Li4TaN3 (Ibca, 64 atoms per cell, diffraction) | experimental | unit-cell volume 676.5 Å³, or 10.57 Å³ per atom
B5H9 (tetragonal, I4mm, 28 atoms per cell, single crystal, 158 K) | experimental | unit-cell volume 275.8 Å³, or 9.85 Å³ per atom
LiEu4(BN2)3 (cubic, Im-3m, Z = 2) | experimental | unit-cell volume 409.4 Å³, or 14.62 Å³ per atom
C12H8O3S (P-1, 48 atoms per cell, 150 K, diffraction) | experimental | unit-cell volume 496.3 Å³, or 10.34 Å³ per atom
AgMgF3 (Pm-3m, Z = 1, powder) | experimental | unit-cell volume 60.14 Å³, or 12.03 Å³ per atom
Li3LaBi2 (P-3m1, Z = 1, 200 K, diffraction) | experimental | unit-cell volume 144.4 Å³, or 24.06 Å³ per atom
C8H7 (C2/c, 120 atoms per cell, 223 K, diffraction) | experimental | unit-cell volume 1025 Å³, or 8.54 Å³ per atom
HoIn3 (ordered Cu3Au type, Pm-3m, Z = 1) | experimental | unit-cell volume 95.44 Å³, or 23.86 Å³ per atom
CdEu (CsCl type, Pm-3m, 2 atoms per cell, 298 K) | experimental | unit-cell volume 61.68 Å³, or 30.84 Å³ per atom
HfPtGe (Pnma, 12 atoms per cell, quoted from experiment) | experimental | unit-cell volume 198.7 Å³, or 16.56 Å³ per atom
SbF3 (Ama2, Z = 4, single crystal, single-crystal diffraction) | experimental | unit-cell volume 268.1 Å³, or 16.76 Å³ per atom
CuAl2O4 (spinel, Fd-3m, Z = 8) | experimental | unit-cell volume 525.6 Å³, or 9.38 Å³ per atom
ZnI2 (I41/acd, 96 atoms per cell) | experimental | unit-cell volume 3559 Å³, or 37.07 Å³ per atom
CeCuSO (P4/nmm, 8 atoms per cell, diffraction) | experimental | unit-cell volume 128.5 Å³, or 16.06 Å³ per atom
NbC (fcc, Fm-3m, 8 atoms per cell) | experimental | unit-cell volume 88.6 Å³, or 11.07 Å³ per atom
Na2Po (Fm-3m, Z = 4) | experimental | unit-cell volume 417.3 Å³, or 34.78 Å³ per atom